First-principles data

Compound & Symmetry & System & experiment & Theory & Remark & Result \\
\hline
CaAg$_{2}$SnF$_{8}$ & #10 & - & - & DFT-r2SCAN & - & mean Bader atomic volume of silver 19.9 Å3; mean Bader atomic volume of calcium 12.3 Å3; mean Bader atomic volume of tin 9.4 Å3; mean Bader atomic volume of fluorine 13.8 Å3 \\
cubic Pt(100) on an orthorhombic RuSb$_{2}$(010) substrate & - & - & - & r2SCAN+rVV10 & this method failed a lab check: work of separation & work of separation 2.98 J m⁻² \\
WRu$_{3}$ & #187 & - & - & DFT-r2SCAN & - & crystallographic density D$_{x}$ 14.31 g/cm^3; ΔE vs. competing phases 131 meV/atom; E$_{coh}$ 6.63 eV per atom; DOS(E$_{F}$) 0.98 per eV per atom \\
NbSeBr$_{3}$ & #13 & p-type carriers & - & HSE06+SOC & - & Seebeck coefficient S at T = 300 K and doping concentration 1e+18 cm⁻³ 586 μV K⁻¹; Seebeck coefficient S at T = 300 K and doping concentration 1e+19 cm⁻³ 389 μV K⁻¹; Seebeck coefficient S at T = 300 K and doping concentration 1e+20 cm⁻³ 199 μV K⁻¹; Seebeck coefficient S at T = 300 K and doping concentration 1e+21 cm⁻³ 57 μV K⁻¹ \\
Sc$_{2}$VAuN & #123 & - & - & DFT-r2SCAN & - & plasma frequency 2.31 eV; rms band velocity at the Fermi level 2.70 ×10⁵ m/s; λ × ρ$_{0}$ 28.5 ×10⁻¹⁶ Ω m²; minimum plasma frequency 1.97 eV; ω$_{p}$,max 2.87 eV; ρλ along the most favorable axis 19.9 ×10⁻¹⁶ Ω m² \\
BaLaAuSe$_{3}$ & #63 & - & - & r2SCAN+rVV10 & - & E above hull 9 meV/atom; E$_{coh}$ 4.87 eV per atom; crystallographic density D$_{x}$ 6.97 g/cm^3; SOC-corrected formation energy -1.808 eV per atom \\
Hf2WO4(PO4)2 & Pbcn & - & - & DFT-r2SCAN & - & avg. Bader charge (Hf) 2.85 e; avg. Bader charge (W) 3.03 e; avg. Bader charge (P) 3.93 e; avg. Bader charge (O) -1.38 e \\
cubic NbC(100) on a rhombohedral Bi$_{4}$Te$_{3}$(01-15) substrate & - & - & - & r2SCAN+rVV10 & - & closest atomic contact across the interface 2.80 Å; interfacial dipole -0.59 eV \\
YScSe$_{2}$ & #166 & - & - & DFT-r2SCAN & - & avg. Bader charge (Y) 1.69 e; avg. Bader charge (Sc) 1.57 e; avg. Bader charge (Se) -1.63 e \\
Mg$_{3}$Ru$_{2}$Ga$_{3}$ & #189 & - & - & DFT-r2SCAN & - & bare conduction-electron plasma energy E$_{p}$ 4.16 eV; minimum unscreened plasma energy over polarizations 4.06 eV; lowest plasmon frequency 15.16 eV; LSPR quality factor −ε′/ε″ (λ = 633 nm) 0.12; absorptance averaged over the solar spectrum in the opaque limit 42 %; daylight transmittance of a 10 nm film 31 % \\
hexagonal NbN(10-10) on a tetragonal CuBSe$_{2}$(110) substrate & - & - & - & r2SCAN+rVV10 & this method failed a lab check: work of separation & work of separation 0.99 J m⁻² \\
Al$_{2}$BiSbTe$_{4}$ & #10 & at 1 GPa & - & DFT (LDA) & - & calculated electronic band gap 0.00 eV \\
GdPtAs & P63/mmc & - & - & DFT-r2SCAN & - & C11 225 GPa; C12 139 GPa; C13 66.9 GPa; C33 140 GPa; C44 47.2 GPa \\
VFe$_{2}$Ir & #123 & - & - & DFT-r2SCAN & - & absolute value of the spin moment μ$_{S}$ at the V site (SOC included) 1.62 μ_B; absolute value of the spin moment μ$_{S}$ at the Fe site (SOC included) 2.70 μ_B; absolute value of the spin moment μ$_{S}$ at the Ir site (SOC included) 0.32 μ_B; net μ$_{spin}$ (SOC) 3.67 μB per formula unit \\
Ti$_{2}$PtNiGe$_{2}$ & #160 & uniaxial [0001] strain of -1% & - & DFT-r2SCAN & - & static dielectric constant ε$_{0}$ 24.9 \\
BeAg2SiS4 & I-4, No. 82 & - & - & TASK & - & hole conductivity effective mass (directional harmonic mean) 0.998 m0 \\
AgCuAl2Se4 & I-4 & - & - & rev-vdW-DF2 & - & calculated electronic band gap 0.76 eV \\
BeZn$_{4}$S$_{3}$Te$_{2}$ & #160 & - & - & DFT-r2SCAN & - & lowest zone-center optical phonon frequency (negative if imaginary) 35.46 1/cm \\
InGaAlP3 & P3m1 & +1.5% biaxial strain in the (0001) plane & - & DFT-r2SCAN & - & elastic strain energy 5.272 meV/atom; average in-plane stress (tensile positive) 2.519 GPa \\
Cd2MnI5Cl & Cm & - & - & DFT-r2SCAN & - & highest spin moment of any atom 4.524 μ_B \\
AmIBr & #62 & - & - & r2SCAN+rVV10 & - & unsigned quadrupole coupling constant (QCC) of Br 42.6 MHz; Br NQR frequency ν$_{NQR}$ (highest line) 21.5 MHz \\
Bi$_{3}$InO$_{6}$ & #148 & - & - & r2SCAN+rVV10 & - & K$_{0}$ 78 GPa \\
paraelectric LiNbO3 & R-3c & - & LiNbO3 (R3c): smallest direct gap 4.3 eV (single crystal, 298 K, direct transition), band gap 3.76 eV (powder, diffuse reflectance); LiNbO3 (point group 3m, R3c): density 4.7 g/cm³ (single crystal) & DFT-HSE06 & - & calculated min. direct gap 4.11 eV; calculated energy gap including spin-orbit interaction 3.98 eV; crystallographic density D$_{x}$ 4.67 g/cm^3; ΔE vs. competing phases 32 meV/atom \\
Ba$_{2}$PtGa$_{3}$ & #25 & - & - & DFT-r2SCAN & - & plasma frequency 2.65 eV; rms band velocity at the Fermi level 4.36 ×10⁵ m/s; λ × ρ$_{0}$ 36.3 ×10⁻¹⁶ Ω m²; minimum plasma frequency 0.82 eV; ω$_{p}$,max 3.60 eV; ρλ along the most favorable axis 19.6 ×10⁻¹⁶ Ω m² \\